## NbNi2Pt3Al2 [P3m1, no. 156]
DFT (LDA) results
remark: doubtful: it includes the strain energy of another functional's geometry
E_f: -0.59 eV per atom

## SrCa2SSe2 [Immm, no. 71], (001) plane strained biaxially by -3.6%, remaining dimensions unchanged
GW (G₀W₀@r²SCAN) results
calculated E_gap: 3.41 eV

## ScGa15S16 [P3m1, no. 156]
HSE06+D3 results
V/N: 21.2 Å³ per atom

## C14H4O6 [P21/c]
r²SCAN+rVV10 results
energy above the convex hull: 211 meV per atom
cohesive energy: 6.00 eV per atom
calculated density: 1.86 g/cc

## LiFeP2O7 [P-1, no. 2]
DFT (r2SCAN) results
shear modulus of elasticity: 42 GPa
Young modulus: 105 GPa

## ScBiS2 [C2/c]
AM05 results
density of states within about 0.2 eV of the Fermi energy: 0.134 states/eV per atom

## Ba12P6N [R-3]
r²SCAN+rVV10 results
total magnetic moment per atom: 0.15 μB/atom

## In2Sn5 [R-3m, no. 166], 119Sn Mössbauer effect
DFT (r2SCAN) results
mean IS (vs. CaSnO3 or SnO2): 2.86 mm/s

## SiO2 [P2/m]
hybrid DFT (HSE06) results
calculated direct band gap: 7.42 eV
expt.: SiO2 (P42/mnm): optical gap 8.75 eV (single crystal, 290 K, optical absorption threshold)

## Sn2P2S6 [C2/m, no. 12]
hybrid DFT (HSE06) results
calculated direct band gap: 1.83 eV
bandgap calculated with spin–orbit coupling (SOC): 1.62 eV
calculated lowest direct energy gap with spin–orbit effects: 1.81 eV

## Ba2PtGe3 [Fmmm, no. 69]
DFT (r2SCAN) results
avg. Im ε_inter for λ from 800 to 2500 nm: 23

## BeAg2SnTe3Se [P1, no. 1]
DFT (r2SCAN) results
E_f: -0.29 eV per atom

## Co3GaSn2 [P6/mmm, no. 191]
DFT (r2SCAN) results
E_f: 0.01 eV per atom

## Sr5Si4 [C2/m, no. 12]
DFT (r2SCAN) results
ħω_p (intraband, unscreened): 1.55 eV
minimum unscreened plasma energy over polarizations: 1.17 eV
first (lowest) plasmon energy: 11.89 eV
αs (opaque sample): 61 %
visible light transmission (VLT) through a 10 nm film: 30 %
width of the hyperbolic frequency range: 0.00 eV

## MoRu6 [C2/m, no. 12]
optB86b-vdW results
density of states within about 0.2 eV of the Fermi energy: 1.087 states/eV per atom

## amorphous Ni-Hf-N-Co (16 at.% Hf, 10 at.% N and 9 at.% Co, balance Ni)
DFT (r2SCAN) results
remark: a learned potential made the glass; this method failed its lab check
κph at 300 K: 0.68 W/m·K